Computed values

1. BaCuSnSb in Cmcm: r²SCAN+rVV10 ΔH_f -0.60 eV per atom
2. Ba3SmInS6 in R-3c: r²SCAN+rVV10 ΔH_f -2.14 eV per atom
3. GaRh3O6 in P2/m: DFT (r2SCAN) ΔH_f -1.11 eV per atom
4. ordered InSbTe1.5S0.5Se in Pm: PET-OMat-S+D3(BJ) (machine-learned potential) ΔH_f -0.15 eV per atom
5. ZnSbF6 in R-3: DFT (r2SCAN) ΔH_f -2.40 eV per atom
6. Ba2HfSe4 in I4/mmm: DFT (LDA) (remark: doubtful: it includes the strain energy of another functional's geometry) ΔH_f -1.86 eV per atom
7. U2NiHgSn2 in P-6m2: SOGGA11 (remark: doubtful) ΔH_f 0.18 eV per atom
8. ScPd in Pm-3m: DFT (r2SCAN) ΔH_f -0.91 eV per atom [experimental value: formation enthalpy -178.6 kJ/mol (powder, direct synthesis calorimetry)]
9. Y5NiS4 in C2/m: DFT (r2SCAN) ΔH_f -1.89 eV per atom
10. Sc6FeBi2 in P-62m: DFT (r2SCAN) ΔH_f -0.46 eV per atom
11. Fe4Co3Ni in Im-3m: DFT-PBEsol ΔH_f 0.03 eV per atom
12. NaAlO2 (sodium metaaluminate) in P63/mmc: DFT (r2SCAN) ΔH_f -2.77 eV per atom [experimental value: NaAlO2 (Pna21): formation enthalpy -1133.1 kJ/mol (298 K)]
13. CsRbO in F-43m: MS1 ΔH_f -0.94 eV per atom
14. ordered K0.5Na1.5N2Cl in Cm: DFT-PBEsol ΔH_f -0.77 eV per atom
15. ZrTi2O in Cmmm: DFT (r2SCAN) ΔH_f -1.56 eV per atom
16. YCu4Al2 in I4/mmm: DFT (r2SCAN) ΔH_f -0.37 eV per atom
17. PuOBr (plutonium oxybromide) in P4/nmm: DFT (r2SCAN) ΔH_f -2.92 eV per atom [experimental value: formation enthalpy -870.1 kJ/mol (298.15 K, NEA critical review)]
18. foordite tin niobate: optB88-vdW ΔH_f -2.64 eV per atom
19. NaMn3I8 in R-3m: r²SCAN+U+rVV10 ΔH_f -0.83 eV per atom
20. HgGa2SSe3 in P1: DFT (r2SCAN) ΔH_f -0.62 eV per atom
21. ordered AgBTe0.5S1.5 in C2: DFT (r2SCAN) ΔH_f -0.20 eV per atom
22. LiAgTa2Se6 in R3: DFT (LDA) ΔH_f -0.57 eV per atom
23. Ba2PtIn7 in P-4m2: DFT (r2SCAN) ΔH_f -0.54 eV per atom
24. C2H10N2S4W in P212121: r²SCAN+rVV10 ΔH_f -0.35 eV per atom
25. Cu2ZnSiTe2S2 in Fmm2: DFT (r2SCAN) ΔH_f -0.38 eV per atom
26. In2SiS2Se in P-1, 2D sheet, 1 ML: DFT (LDA) (remark: doubtful: it includes the strain energy of another functional's geometry) ΔH_f -0.40 eV per atom
27. Ra4SrH10 in R-3m: DFT (r2SCAN) ΔH_f -0.51 eV per atom
28. Y6SnAs2Te3 in C2/m: r²SCAN+rVV10 ΔH_f -1.61 eV per atom
29. Ca3ScAlSb4 in Pnma: DFT (r2SCAN) ΔH_f -1.00 eV per atom
30. Sr2Ni2Ge in C2/c: DFT (r2SCAN) ΔH_f -0.26 eV per atom
31. Ti5NbC2As2 in Amm2: mBEEF (remark: doubtful: it includes the strain energy of another functional's geometry) ΔH_f -0.95 eV per atom
32. Mn3Co4Ga in P4/mmm: DFT (r2SCAN) ΔH_f -0.16 eV per atom